Calculated properties

DFT (PBEsol) gives ordered CdS0.5Te0.5 [P-4m2] (remark: doubtful) a mean linear thermal expansion coefficient at 300 K of 4.304 10⁻⁶/K.
r2SCAN+U+rVV10 predicts that Sr3Co2O5Cl2 [Immm] has a largest atomic moment of 2.81 μB and a magnetisation of 0.00 T.
derived from r2SCAN and from the RPA on formation and cohesion (on PBE's orbitals) predicts that tetragonal KN3 has a correction by the RPA to the formation energy of 0.18 eV per atom.
r2SCAN+D4 gives LiAsTeS [P21/m] a density of 4.12 g/cm³ and an energy above competing phases of 32 meV/atom.
Measurements on unstrained LaAuGe (P63mc) find a = 4.462, c = 8.161 Å (diffraction). r2SCAN meta-GGA gives LaAuGe (lanthanum gold germanide) [P63mc] (uniaxial strain ∥ [0001]: +1.6%) a lattice constant a of 4.471 Å, a lattice constant c of 8.346 Å, a density of 9.389 g/cm³, a mean distance to the nearest neighbour of 2.803 Å, a shortest distance from Ge to its first shell of neighbours of 2.593 Å and a longest distance from Ge to its first shell of neighbours of 2.593 Å.
DFT (PBEsol) gives SrIr2Ge2 (strontium iridium germanide) [I4/mmm] a formation energy of -0.66 eV per atom.
GW (G0W0@r2SCAN) predicts that Na2Li2CaP2 [R-3m] has a theoretical band gap of 2.43 eV.
As measured, unstrained CdBr2 (R-3m) has an optical gap of 4.96 eV (lowest exciton absorption band). HSE06@PBE gives CdCl2-type CdBr2 (+1.2% equibiaxial strain in (0001)) a theoretical smallest direct gap of 3.815 eV.
DFT (PBEsol) gives the Ag-Cu-Al compound AgCuAl3 [P3m1] a density of states within about 0.2 eV of the Fermi level of 0.288 states/eV per atom, a shear modulus (Hill average) of 29.46 GPa, a Young's modulus (Hill average) of 80.57 GPa, an elastic constant C11 of 159.7 GPa, an elastic constant C12 of 87.99 GPa and an elastic constant C13 of 57.23 GPa.
DFT (PBE) predicts that Sc2AlN3 [P-3m1] has a lattice constant a of 3.102 Å, a lattice constant c of 7.544 Å, a density of 4.197 g/cm³, a mean distance to the nearest neighbour of 2.172 Å and a mean distance from Al to its 6 nearest neighbours of 2.120 Å.
r2SCAN meta-GGA predicts that Ba3ZrO5 (barium zirconium oxide) [Pmm2] has a volume of 18.2 Å³ per atom.
PET-OMAD-S (machine-learned potential) predicts that wurtzite InSb (initial space group Cmc21) has a lowest optical phonon at the zone centre (negative if imaginary) of 33.81 cm⁻¹.